LDA+SOC predicts that beta-Pd3Mg [Pm-3m, No. 221] has a computed bandgap of 0.00 eV.
an optimally tuned hybrid with spin-orbit coupling predicts that CaTlBr3 [Cmcm, No. 63] has a computed bandgap of 5.54 eV.
DFT (r2SCAN) gives KCO5N [Pm, No. 6] a computed bandgap of 3.66 eV.
DD-r²SCANH with spin-orbit coupling gives TiTaN3 [R3c] a computed bandgap of 1.89 eV.
hybrid DFT (HSE06) gives Ra2IBrF2 [P21/m, No. 11] a computed bandgap of 5.35 eV.
DFT (r2SCAN) gives Ti5Te4 [I4/m, No. 87] a computed bandgap of 0.00 eV.
hybrid DFT (HSE06) gives ZrCs2I3Cl3 [R3m, No. 160] a computed bandgap of 3.00 eV.
In experiments on HfN (Fm-3m) at ambient pressure, the band gap is 0 eV (a metal, no gap). PBE+SOC gives delta-HfN (pressure: 1.5 GPa) a computed bandgap of 0.00 eV.
DFT (r2SCAN) predicts that GaNaH4 [I-4, No. 82] has a computed bandgap of 5.40 eV.
Measurements on unstrained Li2O (Fm-3m) find a band gap of 8.0 eV. hybrid DFT (HSE06) gives Li2O [Fm-3m] (+2.25% shear strain between [001] and [110]) a computed bandgap of 6.62 eV.
an optimally tuned hybrid with spin-orbit coupling gives TlGeBrF2 [P21/m, No. 11] a computed bandgap of 4.72 eV.
In the lab, unstrained MgF2 (P42/mnm) shows an optical gap of 11.8 eV (single crystal). GW (G₀W₀@LDA) gives rutile MgF2 (uniaxial strain ε = +2% along [001]) a computed bandgap of 11.57 eV.